DFT results

[r2SCAN] Gd₀.₅Bi₀.₅VO₄ (I4₁/amd), random substitutional alloy: mixing enthalpy = 1.3 meV/atom, regular solution parameter Ω = 0.032 eV per shared site, net spin magnetic moment per atom = 0.00 μB per atom, theoretical density = 5.88 g/cc, relative volume deviation from Vegard's law = 0.0 %
[PBEsol+DMFT] VMnFeGa (F-43m): largest local d moment surviving at long times in the paramagnet = 0.689 μB, largest instantaneous d-shell magnetic moment = 2.042 μB, m*/m_band = 1.625
[r²SCAN+rVV10 with HSE06 band edges] monoclinic LaSbS₂Br₂ (P2₁/c), point defect Br_S, 4e Wyckoff site, (x, y, z) = (0.16, 0.07, 0.81) (remark: further charges may be stable): unpaired electron count at charge +1 = 0.00, unpaired electron count at charge 0 = 1
[HSEsol] tetragonal CuFeS₂ (I-42d): spin magnetic moment μ_S on the iron atom = 3.63 μB [experiment: ordered moment = 3.85 μB (chalcopyrite, tetragonal, for Fe, powder neutron diffraction)]
[AM05] bcc Mo, (111)-plane biaxial strain: -2.25%: volume per atom = 15.0 Å3/atom [experiment: unstrained Mo (Im-3m): volume = 15.58 Å³/atom (diffraction)]
[r2SCAN] V on BAs(001): specific interfacial energy = 0.563 J/m^2
[HSE06] InGaZnO4 (P2/m), vacancy of In next to interstitial H, an ordered alloy (remark: v_In–H_i(+2) can rearrange into a lower defect; the host may rearrange around v_In–H_i(+2); the host may rearrange around v_In–H_i(+1)): (+2/+1) CTL above the VBM = 0.15 eV, (+2/+1) CTL below the CBM = 2.83 eV
[PBEsol] orthorhombic Ta₂WNb₃ (Amm2): bulk modulus B = 210 GPa
[r2SCAN] hexagonal Mg₆PdIn₂ (P-62m): unscreened Drude plasma energy = 5.51 eV, lowest bare plasma energy over all polarisations = 5.26 eV, lowest-energy plasmon = 11.32 eV, localised surface plasmon Q factor (−ε_1/ε_2) for 633 nm light = 1.1, fraction of incident sunlight absorbed by an opaque specimen = 22 %, visible transmittance T_vis at a film thickness of 10 nm = 18 %
[r²SCAN with HSE06 band edges] Cu3N (Pm-3m), interstitial Cu, in equilibrium with the phases into which the crystal would decompose: defect formation energy at the valence band maximum (q = +1) = -0.62 eV, defect formation energy at the valence band maximum (q = 0) = 0.23 eV
[r2SCAN] orthorhombic Pt₂MnSi (Cmcm): absorption cross section per unit volume of a small sphere in water from 400 to 700 nm = 13 μm²/μm³, absorption cross section per unit volume of a small sphere in water from 700 to 1350 nm = 6.3 μm²/μm³
[r²SCAN+U] CrZrSbO6 (P42nm): E_form = -2.57 eV/atom
[r²SCAN+rVV10] monoclinic C₂H₆Br₂SSe (P2₁/c): C46 = -0.4 GPa
[r2SCAN] stannite Cu₂CdGeS₄: Cu phonon band center = 112 cm^-1, Cd phonon band center = 97 cm^-1, Ge phonon band center = 203 cm^-1, S phonon band center = 269 cm^-1
[r2SCAN] triclinic CuWO₄ (P-1): valence-band separation E_v1 − E_v2 within the VBM spin channel = 0.06 eV
[r²SCAN + SOC] orthorhombic BaAgAuSe₂ (Cmme), positive charge carriers (holes) (remark: The undoped crystal's own electrons and holes change the coefficient by 10 μV/K or more up to 10¹⁸ per cm³ at 900 K, and the second set's often at heavier doping and lower temperature too. Those values hang on the gap, and on giving electrons and holes the same relaxation time. r2SCAN usually makes a gap too narrow. HSE06 gives these bands a gap of 1.26 eV): max. power factor/τ (T = 300 K) = 3.6 ×10¹⁰ W/(m K² s), max. power factor/τ (T = 600 K) = 9.7 ×10¹⁰ W/(m K² s), max. power factor/τ (T = 900 K) = 18 ×10¹⁰ W/(m K² s)
[r2SCAN] hexagonal ErGaO₃: E_form = -3.05 eV/atom
[r²SCAN + SOC] orthorhombic SrMg₂MnN₄ (Pmn2₁): m_orb(Mn) for M ∥ b = -0.010 μB
[PBEsol] hexagonal CuS (P6₃mc), (0001)-plane biaxial strain: +1.2%: lowest optical-branch frequency at the BZ center (negative for an imaginary mode) = 22.20 cm^-1
[r2SCAN] tetragonal Mg₂In₅ (P4/mbm): C11 = 63.4 GPa, C12 = 46.1 GPa, C13 = 24.2 GPa, C33 = 85.8 GPa, C44 = 16.0 GPa, C66 = 12.2 GPa
[r2SCAN] tetragonal VWRh₂ (P4/mmm): ε_2 at 0.5 eV excluding the intraband (Drude) term = 23, ε_2 at 0.75 eV excluding the intraband (Drude) term = 12, ε_2 at 1 eV excluding the intraband (Drude) term = 15, ε_2 at 1.25 eV excluding the intraband (Drude) term = 29, ε_2 at 1.5 eV excluding the intraband (Drude) term = 34, ε_2 at 2 eV excluding the intraband (Drude) term = 46
[r²SCAN+rVV10 with HSE06 band edges] K2ThSeS2 (C2/m), F on S's site (remark: further charges may be stable): (+1/0) CTL above the VBM = 3.16 eV, (+1/0) CTL below the CBM = 0.51 eV
[HSE06] tetragonal Ag₂InAlTe₄ (I-4), point defect V_Al: (0/−1) CTL above the VBM = 0.35 eV, (0/−1) CTL below the CBM = 1.17 eV, (−1/−2) CTL above the VBM = 0.97 eV, (−1/−2) CTL below the CBM = 0.55 eV, (−2/−3) CTL above the VBM = 1.06 eV, (−2/−3) CTL below the CBM = 0.46 eV
[HSE06] PdAu7 (Fm-3m): E_form = -0.06 eV/atom
[HSE06] rhombohedral Sc₂O₃ (R-3c): E_form = -3.70 eV/atom [experiment: Sc2O3 (Ia-3): formation enthalpy = -1906.7 kJ/mol (298 K)]
[r²SCAN+rVV10] PdMo6Te6 (C2): volume per atom = 24.7 Å3/atom
[r²SCAN + SOC] triclinic BiAs₂S₄ (P1) (remark: The undoped crystal's own electrons and holes change the coefficient by 10 μV/K or more up to 10¹⁸ per cm³ at 900 K, and the second set's often at heavier doping and lower temperature too. Those values hang on the gap, and on giving electrons and holes the same relaxation time. r2SCAN usually makes a gap too narrow. HSE06 gives these bands a gap of 1.36 eV): intrinsic S(600 K) along the σ_max axis = -556 μV/K, intrinsic S(900 K) along the σ_max axis = -416 μV/K, intrinsic thermopower along the second most conductive direction at 600 K = -105 μV/K, intrinsic thermopower along the second most conductive direction at 900 K = -125 μV/K, zero-doping Seebeck coefficient at 600 K in the third most conductive principal direction = 490 μV/K, zero-doping Seebeck coefficient at 900 K in the third most conductive principal direction = 314 μV/K
[r²SCAN+rVV10] monoclinic K₂BiSbS₄ (P2/m): electron effective mass m_n* (density of states) = 0.43 m₀, effective DOS N_c (T = 300 K) = 7.1e+18 cm⁻³, energy difference between the first and second conduction bands = 1.13 eV, effective hole mass = 1.8 m₀, hole DOS mass m_dh = 9.4 m₀, effective density of states in the valence band at 300 K = 7.2e+20 cm⁻³
[r²SCAN+rVV10 with HSE06 band edges] Zr3Sn2Se8 (C2/m), Sn on Zr's site, site 2a at 0 0 0, in the growth that favours it most (remark: further charges may be stable): formation energy with the Fermi level at midgap = 0.30 eV
[r2SCAN] MgCr3VS8 (R3m): band gap pressure coefficient = 17.2 meV/GPa, theoretical band-gap deformation potential dE_g/d ln V = -1.13 eV, theoretical direct band gap deformation potential ∂E_g,dir/∂ln V = -0.47 eV, logarithmic volume derivative of the magnetic moment = 0.22, K = 65.9 GPa
[r2SCAN] CoPd2S4 (Imma): 3d-projected local density of states at the Fermi level per eV per cobalt atom = 0.52, 4d-projected local density of states at the Fermi level per eV per palladium atom = 0.45, 3p-projected local density of states at the Fermi level per eV per sulfur atom = 0.41
[r2SCAN] hexagonal Sr₃Al₄Sn₂ (P-62m): 450 nm reflectance = 58 %, 550 nm reflectance = 62 %, 633 nm reflectance = 64 %, 650 nm reflectance = 63 %